Calculated properties

1. PtTaGe [Pnma]: DFT (r2SCAN) E_hull 93 meV/atom, cohesive energy (E_coh) 6.28 eV atom⁻¹, density of states at the Fermi energy 0.45 per eV per atom, γ_bare 3.21 mJ/(mol K²), density ρ 15.55 g/cm3, DFT+SOC formation energy -0.425 eV atom⁻¹
2. Ca2Ni4CuGe3 [P-4m2]: DFT (r2SCAN) E_hull 24 meV/atom, cohesive energy (E_coh) 4.27 eV atom⁻¹, density of states at the Fermi energy 0.59 per eV per atom, γ_bare 14.0 mJ/(mol K²), density ρ 6.26 g/cm3
3. In2Cu3La [Cmmm]: DFT (r2SCAN) E_hull 28 meV/atom, cohesive energy (E_coh) 3.71 eV atom⁻¹, density of states at the Fermi energy 0.43 per eV per atom, γ_bare 6.00 mJ/(mol K²), density ρ 8.04 g/cm3
4. Zn4Pt2Rh [I4/mmm]: DFT (r2SCAN) E_hull 35 meV/atom, cohesive energy (E_coh) 3.76 eV atom⁻¹, density of states at the Fermi energy 0.26 per eV per atom, γ_bare 4.34 mJ/(mol K²), density ρ 11.76 g/cm3, DFT+SOC formation energy -0.496 eV atom⁻¹
5. Hf6O [P-31m]: DFT (r2SCAN) E_hull 10 meV/atom, cohesive energy (E_coh) 6.71 eV atom⁻¹, density of states at the Fermi energy 0.43 per eV per atom, γ_bare 7.14 mJ/(mol K²), density ρ 13.25 g/cm3, DFT+SOC formation energy -0.853 eV atom⁻¹
6. rock salt TbS: DFT (r2SCAN) E_hull 0.0 meV/atom, density of states at the Fermi energy 0.42 per eV per atom, γ_bare 2.00 mJ/(mol K²), density ρ 7.47 g/cm3; vs experiment: density 7.56 g/cm³ (NaCl type)
7. Zr3Hf4N8 [C2/m]: DFT (r2SCAN) E_hull 32 meV/atom, cohesive energy (E_coh) 7.28 eV atom⁻¹, density of states at the Fermi energy 0.21 per eV per atom, γ_bare 7.2 mJ/(mol K²), density ρ 9.83 g/cm3, DFT+SOC formation energy -1.886 eV atom⁻¹
8. Cd16Au7Na6 [Fm-3m]: DFT (r2SCAN) E_hull 0.0 meV/atom, cohesive energy (E_coh) 1.90 eV atom⁻¹, density of states at the Fermi energy 0.35 per eV per atom, γ_bare 23.8 mJ/(mol K²), density ρ 8.68 g/cm3, DFT+SOC formation energy -0.262 eV atom⁻¹
9. AmFrTe4 [P4/nbm]: r2SCAN+rVV10 E_hull 10 meV/atom, density of states at the Fermi energy 0.49 per eV per atom, γ_bare 6.84 mJ/(mol K²), density ρ 7.01 g/cm3, DFT+SOC formation energy -0.990 eV atom⁻¹
10. NiBaS2 [P4/nmm]: DFT (r2SCAN) E_hull 22 meV/atom, cohesive energy (E_coh) 4.58 eV atom⁻¹, density of states at the Fermi energy 0.30 per eV per atom, γ_bare 2.80 mJ/(mol K²), density ρ 4.82 g/cm3; vs experiment: Sommerfeld coefficient 2.148 mJ/(mol K²) (below 8 K, by relaxation calorimetry, on single crystals), density 4.93 g/cm³ (tetragonal, single crystal, from cell volume, X-ray)
11. CuCrRhSe4 [Imma]: DFT (r2SCAN) E_hull 7 meV/atom, cohesive energy (E_coh) 3.86 eV atom⁻¹, density of states at the Fermi energy 0.42 per eV per atom, γ_bare 7.00 mJ/(mol K²), density ρ 6.45 g/cm3
12. La4N2BrCl [P-6m2]: DFT (r2SCAN) E_hull 0.0 meV/atom, cohesive energy (E_coh) 5.26 eV atom⁻¹, density of states at the Fermi energy 0.21 per eV per atom, γ_bare 4.00 mJ/(mol K²), density ρ 6.39 g/cm3
13. Ta2VMn [P4/mmm]: DFT (r2SCAN) E_hull 106 meV/atom, cohesive energy (E_coh) 5.99 eV atom⁻¹, density of states at the Fermi energy 0.99 per eV per atom, γ_bare 9.32 mJ/(mol K²), density ρ 13.02 g/cm3, DFT+SOC formation energy -0.048 eV atom⁻¹
14. Cu4SrSbP2 [P4/mmm]: DFT (r2SCAN) E_hull 33 meV/atom, cohesive energy (E_coh) 3.72 eV atom⁻¹, density of states at the Fermi energy 0.31 per eV per atom, γ_bare 5.76 mJ/(mol K²), density ρ 6.13 g/cm3, DFT+SOC formation energy -0.387 eV atom⁻¹
15. Pd2ScSi [Cmcm]: DFT (r2SCAN) E_hull 12 meV/atom, cohesive energy (E_coh) 5.17 eV atom⁻¹, density of states at the Fermi energy 0.39 per eV per atom, γ_bare 3.64 mJ/(mol K²), density ρ 7.47 g/cm3
16. AgCu3Sr2As4 [P-4m2]: DFT (r2SCAN) E_hull 16 meV/atom, cohesive energy (E_coh) 3.55 eV atom⁻¹, density of states at the Fermi energy 0.37 per eV per atom, γ_bare 8.7 mJ/(mol K²), density ρ 6.60 g/cm3
17. MoRhPt [Imm2]: DFT (r2SCAN) E_hull 1 meV/atom, cohesive energy (E_coh) 5.91 eV atom⁻¹, density of states at the Fermi energy 0.59 per eV per atom, γ_bare 4.17 mJ/(mol K²), density ρ 14.86 g/cm3, DFT+SOC formation energy -0.315 eV atom⁻¹
18. ordered Sr0.5Ca0.5Au [P4/mmm]: DFT (r2SCAN) E_hull 51 meV/atom, cohesive energy (E_coh) 3.47 eV atom⁻¹, density of states at the Fermi energy 0.66 per eV per atom, γ_bare 3.10 mJ/(mol K²), density ρ 8.50 g/cm3, DFT+SOC formation energy -0.786 eV atom⁻¹
19. MnCu3O6 [P21/c]: r2SCAN+U E_hull 105 meV/atom, density of states at the Fermi energy 0.20 per eV per atom, γ_bare 4.8 mJ/(mol K²), density ρ 5.90 g/cm3
20. CuPdTa [P-6m2]: DFT (r2SCAN) E_hull 94 meV/atom, cohesive energy (E_coh) 5.47 eV atom⁻¹, density of states at the Fermi energy 0.69 per eV per atom, γ_bare 4.86 mJ/(mol K²), density ρ 13.27 g/cm3, DFT+SOC formation energy -0.151 eV atom⁻¹
21. SnPt6Pd2 [P42/mnm]: DFT (r2SCAN) E_hull 0.0 meV/atom, cohesive energy (E_coh) 5.28 eV atom⁻¹, density of states at the Fermi energy 0.92 per eV per atom, γ_bare 19.53 mJ/(mol K²), density ρ 17.8 g/cm3, DFT+SOC formation energy -0.199 eV atom⁻¹
22. GaCuMgCa [C2/m]: DFT (r2SCAN) E_hull 97 meV/atom, cohesive energy (E_coh) 2.86 eV atom⁻¹, density of states at the Fermi energy 0.35 per eV per atom, γ_bare 3.32 mJ/(mol K²), density ρ 3.95 g/cm3
23. Al6Ga2Rh [P-62m]: DFT (r2SCAN) E_hull 54 meV/atom, cohesive energy (E_coh) 3.89 eV atom⁻¹, density of states at the Fermi energy 0.23 per eV per atom, γ_bare 4.86 mJ/(mol K²), density ρ 4.60 g/cm3
24. SnNi9Si2 [P4/mmm]: DFT (r2SCAN) E_hull 16 meV/atom, cohesive energy (E_coh) 4.86 eV atom⁻¹, density of states at the Fermi energy 0.42 per eV per atom, γ_bare 11.8 mJ/(mol K²), density ρ 8.75 g/cm3, DFT+SOC formation energy -0.320 eV atom⁻¹
25. Ga2Pt8As [P4/mmm]: DFT (r2SCAN) E_hull 21 meV/atom, cohesive energy (E_coh) 5.32 eV atom⁻¹, density of states at the Fermi energy 0.48 per eV per atom, γ_bare 12.3 mJ/(mol K²), density ρ 17.34 g/cm3, DFT+SOC formation energy -0.374 eV atom⁻¹
26. Ga5AuSc6 [Cmmm]: DFT (r2SCAN) E_hull 48 meV/atom, cohesive energy (E_coh) 4.15 eV atom⁻¹, density of states at the Fermi energy 0.58 per eV per atom, γ_bare 16.3 mJ/(mol K²), density ρ 5.98 g/cm3, DFT+SOC formation energy -0.670 eV atom⁻¹
27. Zn2Pt4La2Sr3 [P-3m1]: r2SCAN+rVV10 E_hull 103 meV/atom, cohesive energy (E_coh) 4.60 eV atom⁻¹, density of states at the Fermi energy 0.46 per eV per atom, γ_bare 11.9 mJ/(mol K²), density ρ 8.13 g/cm3, DFT+SOC formation energy -0.731 eV atom⁻¹
28. full-Heusler MnRh2Sb [Fm-3m]: DFT (r2SCAN) E_hull 61 meV/atom, cohesive energy (E_coh) 4.63 eV atom⁻¹, density of states at the Fermi energy 0.61 per eV per atom, γ_bare 5.72 mJ/(mol K²), density ρ 10.25 g/cm3, DFT+SOC formation energy -0.460 eV atom⁻¹
29. Zn2Ni5As [I4/mmm]: DFT (r2SCAN) E_hull 53 meV/atom, cohesive energy (E_coh) 3.80 eV atom⁻¹, density of states at the Fermi energy 0.60 per eV per atom, γ_bare 11.36 mJ/(mol K²), density ρ 9.10 g/cm3
30. ordered La3In0.5Ga0.5 [P4/mmm]: DFT (r2SCAN) E_hull 41 meV/atom, cohesive energy (E_coh) 3.95 eV atom⁻¹, density of states at the Fermi energy 1.29 per eV per atom, γ_bare 12.16 mJ/(mol K²), density ρ 6.72 g/cm3
31. Ni2AgGa2 [P4/mbm]: DFT (r2SCAN) E_hull 89 meV/atom, cohesive energy (E_coh) 3.80 eV atom⁻¹, density of states at the Fermi energy 0.44 per eV per atom, γ_bare 5.15 mJ/(mol K²), density ρ 9.11 g/cm3
32. Cs2BH4 [P21/m]: r2SCAN+rVV10 E_hull 28 meV/atom, cohesive energy (E_coh) 2.84 eV atom⁻¹, density of states at the Fermi energy 0.17 per eV per atom, γ_bare 2.73 mJ/(mol K²), density ρ 2.27 g/cm3